Simulation summary

r²SCAN+rVV10 gives a rhombohedral YOF (0001)/trigonal ZrSe2 (0001) junction a work of separation of 0.34 J/m², a shortest distance across of 3.28 Å and an interface dipole of 0.33 eV.
r²SCAN with spin–orbit coupling gives SnTiSr2O6 (space group C2/m, no. 12) a valence spin splitting of 0.00 meV, a valence spin splitting coefficient α of 0.00 eV Å, a conduction spin splitting of 0.00 meV and a conduction spin splitting coefficient α of 0.00 eV Å.
HSE gives S on F's site in ZnTiF6 (space group R-3) (remark: further charges may be stable) a transition level above valence band (+3/+1) of 3.12 eV, a transition level below conduction band (+3/+1) of 3.42 eV, a transition level above valence band (+1/0) of 3.72 eV, a transition level below conduction band (+1/0) of 2.83 eV, a transition level above valence band (0/-1) of 4.67 eV and a transition level below conduction band (0/-1) of 1.87 eV.
r²SCAN+U+rVV10 gives TiIn2F8 (space group C2/m, no. 12) an electron mass (along a) of 0.60 m_e, an electron mass (normal to the ab plane) of 1.1 m_e and an electron mass (along b) of 1.2 m_e.
r²SCAN gives Pt3Ca2 (space group Cmce, no. 64) an electrons per atom (filled shells, Pt 5d) of 9.3 and a band centre from the Fermi level (filled shells, Pt 5d) of -3.14 eV.
r²SCAN predicts that ScZrTaO6 (space group P42nm) has a strongest infrared line of 269 cm-1, a strongest infrared line's intensity of 4710 km/mol, a total infrared intensity of 14040 km/mol and a highest polar longitudinal frequency of 804 cm-1.
r²SCAN gives a substitutional hafnium impurity at the aluminum site neighboring a substitutional gallium impurity at the aluminum site in AlN a transition level above valence band (+1/0) of 4.34 eV and a transition level above valence band (0/-1) of 4.49 eV.
rVV10 predicts that wurtzite CdSe has an isotropic shear modulus of 12.7 GPa, an isotropic Young's modulus of 34.9 GPa, an isotropic Poisson's ratio of 0.374, an elastic constant C11 of 63.8 GPa, an elastic constant C12 of 39.8 GPa and an elastic constant C13 of 33.5 GPa. In the lab, it shows a shear modulus of 15 GPa (polycrystal, 298 K), a Young's modulus of 41 GPa (polycrystal, 298 K), a Poisson's ratio of 0.37, a C11 of 74.9 GPa (single crystal, 300 K), a C12 of 46.09 GPa (wurtzite, single crystal, 298 K, adiabatic) and a C13 of 38.9 GPa.
B3LYP gives WIr2O6 (space group P42/mnm, no. 136) a net moment of 0.00 μB per atom.
PET-OMat-S (machine-learned potential) gives Mo5Cu (space group Cmmm, no. 65) a lowest optical phonon at the zone centre (negative if imaginary) of 96.26 cm⁻¹.
r²SCAN+U predicts that LaCrO3 (space group R-3c) has a rms displacement at 298 K (La, c) of 0.073 Å, a rms displacement at 298 K (La, perpendicular to c) of 0.069 Å, a rms displacement at 298 K (Cr, c) of 0.053 Å, a rms displacement at 298 K (Cr, perpendicular to c) of 0.052 Å, a rms displacement at 298 K (O, c) of 0.095 Å and a rms displacement at 298 K (O, perpendicular to c) of 0.082 Å.
r²SCAN+rVV10 gives LiBaPmSe3 (space group P21/m) a mean Bader charge (Li) of 0.87 e, a mean Bader charge (Ba) of 1.47 e, a mean Bader charge (Pm) of 1.87 e and a mean Bader charge (Se) of -1.40 e.
r²SCAN+U shifted to the HSE06 gap predicts that ZnNiTcO4 (space group P1) has an onset of direct absorption at 1 per μm of 2.83 eV, a calculated onset above band gap of 0.06 eV, an onset of direct absorption at 10 per μm of 3.24 eV, a direct absorption at 589 nm of 0.00 per μm and an efficiency of an ideal solar cell 0.5 μm thick by direct absorption of 6.4 %.
r²SCAN with spin–orbit coupling gives Cu2Tl2S3 (space group Pnma, no. 62) a valence spin splitting of 0.00 meV, a valence spin splitting coefficient α of 0.00 eV Å, a conduction spin splitting of 0.00 meV and a conduction spin splitting coefficient α of 0.00 eV Å.
r²SCAN predicts that ZrHfO4 (space group P4/nbm, no. 125) has a volume of 11.1 Å³ per atom.
r²SCAN gives a substitutional palladium impurity at the aluminum site in MoSi2-type AlAu2 (1-in-9 replacement) a lattice constant a of 3.281 Å, a lattice constant c of 9.152 Å, a mean distance from the doped site to its 14 nearest neighbours of 2.948 Å and a change in volume per atom of 0.250 %.